formula & space group & system & method & result & measured \\
\hline
europium hexaboride (EuB6) & Pm-3m & - & HSE06 & isotropic shear modulus 116 GPa; isotropic Young's modulus 279 GPa; isotropic Poisson's ratio 0.199; elastic constant C11 446 GPa; elastic constant C12 9.0 GPa; elastic constant C13 9.0 GPa & C11 415 GPa (single crystal, 200 K, ultrasonic), C12 42 GPa (single crystal, 200 K, ultrasonic) \\
Al4Au3ScLa2 & P-4m2 & - & r2SCAN & plasma frequency 3.52 eV; rms Fermi velocity 3.85 ×10⁵ m/s; resistivity times mean free path 17.1 ×10⁻¹⁶ Ω m²; lowest plasma frequency 2.24 eV; highest plasma frequency 4.01 eV; resistivity times mean free path along best axis 13.8 ×10⁻¹⁶ Ω m² & - \\
Ta2MnSe4 & C2/m & - & r2SCAN & vibrational free energy (50 K) 28 meV/atom; vibrational free energy (100 K) 24 meV/atom; vibrational free energy (200 K) 4 meV/atom; vibrational free energy (298 K) -27 meV/atom; vibrational free energy (600 K) -165 meV/atom; vibrational free energy (1000 K) -409 meV/atom & - \\
SnPd2BaS4 & I-42m & - & r2SCAN & elastic constant (C11) 120 GPa; elastic constant (C12) 80.8 GPa; elastic constant (C13) 40.9 GPa; elastic constant (C33) 69.5 GPa; elastic constant (C44) 17.6 GPa; elastic constant (C66) 37.7 GPa & - \\
CH6N2OS & P21/c & - & r2SCAN+rVV10 & nearest neighbours (H–O) 0.98 Å; nearest neighbours (H–N) 1.01 Å; nearest neighbours (C–N) 1.33 Å; nearest neighbours (C–S) 1.72 Å & - \\
cadmium telluromolybdate (CdMoTeO6) & P-421m & - & AM05 & lattice constant a 5.281 Å; lattice constant c 9.249 Å & a = 5.284, c = 9.059 Å (powder X-ray diffraction) \\
ZnAgSr3 & P21/m & - & r2SCAN & shear modulus 9.1 GPa; Young's modulus 24.2 GPa; Poisson ratio 0.32; density 4.08 g/cm³; hydrostatic bulk modulus 22.0 GPa; universal anisotropy index 0.80 & - \\
BeNa2B2O5 & C2/c & Ce_Na & DD-RSH-CAM & transition level above valence band (0/-1) 8.59 eV; transition level below conduction band (0/-1) 1.05 eV; transition level above valence band (-1/-2) 8.75 eV; transition level below conduction band (-1/-2) 0.89 eV & - \\